First-principles data

Calculations on Mg2PbSiP4 in I-4 with GGA-PBEsol yield a lowest ω<sub>opt</sub>(Γ) (< 0 if imaginary) of 80.24 cm-1. Calculations on K<sub>2</sub>AgAuH<sub>6</sub> in I4/mmm, no. 139 with PET-MAD-S 1.6 (machine-learned potential) yield a bulk modulus B of 23 GPa. With r2SCAN+rVV10, we obtain for Cs<sub>2</sub>Se<sub>3</sub> in Cmc2<sub>1</sub>, no. 36 an average on-site force constant of Cs of 31 N/m and an average on-site force constant of Se of 90 N/m. With r2SCAN meta-GGA, we obtain for Ti<sub>6</sub>Ni<sub>5</sub>Cu in P-1, no. 2 a 3d-projected local density of states at the Fermi level per eV per titanium atom of 0.92, a 3d-projected local density of states at the Fermi level per eV per nickel atom of 0.40 and a 3d-projected local density of states at the Fermi level per eV per copper atom of 0.15. With r2SCAN meta-GGA, we obtain for ZrTa3Mn4 in Im-3m a bulk modulus B of 228 GPa. With r2SCAN meta-GGA, we obtain for KCuSe in P63/mmc a computed E<sub>g</sub> (direct) of 0.615 eV. With r2SCAN+rVV10, we obtain for KLiTcBr<sub>6</sub> in P-31c, no. 163 a V<sub>zz</sub> at the K nucleus of -0.86 ×10²¹ V/m², an EFG asymmetry parameter η at the K site of 0.00, a magnitude of the K quadrupole coupling constant of 1.26 MHz, a frequency of the uppermost K NQR line of 0.629 MHz, a V<sub>zz</sub> at the Li nucleus of 0.011 ×10²¹ V/m² and an EFG asymmetry parameter η at the Li site of 0.02. Calculations on Sc<sub>3</sub>Ni<sub>2</sub>Ge<sub>4</sub> in C2/m, no. 12 with r2SCAN meta-GGA yield a heat of formation of -0.8 eV/atom. With r2SCAN meta-GGA, we obtain for CoNi2Ga3 in P4/mmm (at 4 GPa) a relative volume change of -2.058 %. With r2SCAN+rVV10 with HSE06 band edges, we obtain for Ti(0001) on an orthorhombic perovskite-structured LaScO<sub>3</sub>(001) substrate an n-type SBH of 1.09 eV. With r2SCAN+rVV10, we obtain for PbTe(111) (Fm-3m)/Bi<sub>2</sub>Te<sub>3</sub>(0001) (R-3m) a W<sub>sep</sub> of 0.38 J m⁻² and a shortest film–substrate distance of 3.46 Å. With r2SCAN+U, we obtain for NiNbO<sub>4</sub> in C2/m, no. 12 a magnitude of the Nb quadrupole coupling constant of 38.0 MHz and a frequency of the uppermost Nb NQR line of 6.33 MHz. With r2SCAN meta-GGA, we obtain for Ni<sub>3</sub>Sn<sub>4</sub> in R-3m, no. 166 a modulus of rigidity of 54.3 GPa, a modulus of elasticity of 140 GPa, a Poisson ratio of 0.29, a density ρ of 8.48 g/cm^3, a bulk modulus B of 112 GPa and a universal anisotropy index (5G_V/G<sub>R</sub> + K<sub>V</sub>/K<sub>R</sub> − 6) of 0.26. In the lab, Ni3Sn4 (C2/m) shows a shear modulus of 50 GPa (293 K, from Young's modulus and Poisson's ratio measured in compression), a Young's modulus of 133 GPa and a density of 8.64 g/cm³. In the lab, Ni3Sn4 (monoclinic, C2/m) shows a Poisson's ratio of 0.33. Calculations on NaAgAu<sub>2</sub>Br<sub>6</sub> in P1, no. 1 with r2SCAN+rVV10 yield a computed minimum direct energy gap of 0.39 eV and a computed energy gap including spin-orbit interaction of 0.17 eV. With r2SCAN meta-GGA, we obtain for boron replacing germanium or silicon at the interface of Si<sub>0.5</sub>Ge<sub>0.5</sub> grown on (001)-oriented germanium (2D concentration of 1.55×10¹⁴ atoms per cm²) (remark: the alloy is an ordered stand-in) an interfacial segregation energy (Ge bulk reference) of 0.02 eV, an E<sub>seg</sub> (relative to bulk Si<sub>0.5</sub>Ge<sub>0.5</sub>) of -0.12 eV and a partition energy in Si<sub>0.5</sub>Ge<sub>0.5</sub> relative to Ge of 0.14 eV. Calculations on Rb<sub>3</sub>Li<sub>2</sub>CuF<sub>9</sub> in P-3m1, no. 164 with r2SCAN meta-GGA yield a μ<sub>0M</sub> of 0.055 T and a Fermi-level spin polarization of 100 %.